Simulation summary

orthorhombic Ca2Ni5Cu5 (No. 47)
functional: DFT (r2SCAN)
elastic modulus c44: 55.0 GPa
elastic modulus c55: 57.1 GPa
elastic modulus c66: 66.3 GPa

cubic NbGe (No. 198), (201) facet
functional: DFT (r2SCAN)
surface energy per unit area: 1.84 J/m^2

trigonal BaYPd2P2 (No. 164)
functional: DFT (r2SCAN)
volume-normalized absorption cross section of a small nanosphere in water (400–700 nm): 23 μm²/μm³
volume-normalized absorption cross section of a small nanosphere in water (700–1350 nm): 7.9 μm²/μm³

hexagonal perovskite BaNiO3
functional: DFT (PBEsol)
calculated largest spacing between adjacent energy levels near the Fermi level: 1.051 eV
calculated energy gap between occupied and unoccupied states: 1.051 eV

rhombohedral PtO2N2 (No. 166)
functional: r2SCAN+rVV10
E_hull: 73 meV per atom
atomization energy per atom: 4.63 eV per atom
ρ_calc: 6.33 g/cm³
formation energy with SOC: -0.365 eV per atom

orthorhombic Rb6Al3H4F11 (No. 25)
functional: derived from HSE06, and from the study of self-trapping (r2SCAN, with the carrier's self-interaction removed), with any spin-orbit correction
calculated bandgap with any SOC correction, minus the depth of the hole polaron level: 2.24 eV

triclinic C16H16O5S (No. 2)
functional: r2SCAN+rVV10 shifted to the HSE06 gap
direct absorption onset at α = 1 μm⁻¹: 3.81 eV
calculated absorption onset relative to the band gap: 0.00 eV
direct absorption onset at α = 10 μm⁻¹: 3.81 eV
α_direct at λ = 589 nm: 0.00 per μm
ideal solar conversion efficiency of a 0.5 micron thick PV cell without phonon-assisted absorption: 0.2 %

monoclinic Fe2CoNi3 (No. 10)
functional: PET-OMat-S (machine-learned potential)
bulk modulus: 178 GPa

orthorhombic C9H19AlN2 (No. 59)
functional: r2SCAN+rVV10
formation energy: -0.18 eV per atom

monoclinic Ca2HfZrO6 (No. 14), lithium atom occupying a calcium lattice site (Li_{Ca})
functional: r2SCAN with HSE06 band edges
ε(0/-1) − E_v: 0.97 eV
E_c − ε(0/-1): 4.88 eV

trigonal La3YS6 (No. 156)
functional: r2SCAN+D3(BJ)
average electronic part of the relative permittivity: 6.257
long-wavelength index of refraction (isotropic average): 2.501
birefringence Δn (n_e − n_o): -0.040

monoclinic C16H9N3O2S2 (No. 4)
functional: r2SCAN+rVV10 shifted to the HSE06 gap
calculated absorption onset relative to the band gap: 0.05 eV
direct absorption onset at α = 10 μm⁻¹: 2.29 eV
α_direct at λ = 589 nm: 0.00 per μm
ideal solar conversion efficiency of a 0.5 micron thick PV cell without phonon-assisted absorption: 17.5 %

C13H6S12 (P-1)
functional: vdW-DF-cx
remark: doubtful: it includes the strain energy of another functional's geometry
formation energy: 0.19 eV per atom

triclinic Ga7Sn8WF40 (No. 2)
functional: DFT (r2SCAN)
remark: the magnetic order is undecided
total magnetic moment per atom: 0.05 μB/atom

zinc-blende GaAs (F-43m), Cu on Ga's site next to Te on As's site
functional: DFT (r2SCAN)
E_b (Cu_{Ga}′ + Te_{As}• → (Cu_{Ga}–Te_{As})×, positive = bound): 0.60 eV
E_b (Cu_{Ga}′′ + Te_{As}• → (Cu_{Ga}–Te_{As})′, positive = bound): 0.84 eV

orthorhombic Ca2Au3Ga2 (No. 63)
functional: DFT (r2SCAN)
density of electronic states at ε_F: 0.35 per eV per atom

Ba3V2O8(0001) [R-3m] deposited on BaNiO3(10-10) [P6_3/mmc]
functional: r2SCAN+rVV10 with HSE06 band edges
valence band offset of Ba3V2O8 with respect to BaNiO3: -0.20 eV
conduction band offset of Ba3V2O8 with respect to BaNiO3: 1.95 eV

tetragonal Ag5(AsO4)Se (No. 129)
functional: DFT (r2SCAN)
electron polaron coupling constant α: 1.00
stabilisation energy of the electron polaron: 22 meV
electron polaron effective mass: 0.25 m_0
Fröhlich polaron coupling constant for holes: 2.11
polaron binding energy E_p (holes): 47 meV
effective mass of the hole polaron: 1.2 m_0

wilkmanite (Ni3Se4) (No. 12), (101) facet
functional: r2SCAN+rVV10
E_vac − E_F: 5.33 eV

rhombohedral Co3Pt3Ni (No. 160), (11-20) facet, 4.0-Å-thick slab
functional: DFT (PBEsol)
E_vac − E_F: 5.01 eV

TmCuMo2O8 (P2/c), (100) surface
functional: DFT (r2SCAN)
surface energy per unit area: 0.38 J/m^2

tetragonal Y3Pd2Ga (No. 123)
functional: PET-OMat-S (machine-learned potential)
atomic volume: 22.2 Å³/atom

orthorhombic Co3B (No. 63)
functional: DFT (r2SCAN)
total magnetic moment per atom: 1.08 μB/atom
measured: Co3B (Pnma): net moment 0.825 μB/atom (at a low temperature, on a bulk sample)

monoclinic Ni4CuSi (No. 12)
functional: DFT (r2SCAN)
bulk modulus: 212 GPa

trigonal Cs2LiNiI6 (No. 164)
functional: r2SCAN+U+rVV10
distance between the nearest nickel and iodine atoms: 2.75 Å
distance between the nearest lithium and iodine atoms: 2.91 Å
distance between the nearest cesium and iodine atoms: 3.94 Å

cubic Ba3CaO4 (No. 221)
functional: DFT (r2SCAN)
atomic volume: 19.8 Å³/atom

monoclinic Ba2Pd6InGe (No. 12)
functional: DFT (r2SCAN)
average interband dielectric loss factor ε″ over the 800–2500 nm band: 24

cubic Y3Ru3InGa8 (No. 221)
functional: DFT (r2SCAN)
volume-normalized absorption cross section of a small nanosphere in water (400–700 nm): 14 μm²/μm³
volume-normalized absorption cross section of a small nanosphere in water (700–1350 nm): 4.5 μm²/μm³

TiNi2Pd6 (C2/m)
functional: DFT (r2SCAN)
avg. Bader vol. (Ti): 9.2 Å3
avg. Bader vol. (Ni): 11.7 Å3
avg. Bader vol. (Pd): 15.6 Å3

a-Al2O3-SiO2-Na2O (42.6 mol% Al2O3 and 12.4 mol% Na2O, balance SiO2)
functional: r2SCAN+rVV10
remark: a learned potential made the glass
harmonic vibrational heat capacity per unit mass at 500 K: 1.01 J g⁻¹ K⁻¹
harmonic vibrational heat capacity per unit mass at 600 K: 1.07 J g⁻¹ K⁻¹

tetragonal Ti5Pd4Pt (No. 123)
functional: DFT (r2SCAN)
max. atomic-sphere spin moment m_s: 0.65 μB

rhombohedral WS2, +1.5% [1-100] uniaxial strain
functional: M06-2X
calculated band-gap energy: 3.62 eV
measured: unstrained WS2 (3R, R3m): optical gap 2.07 eV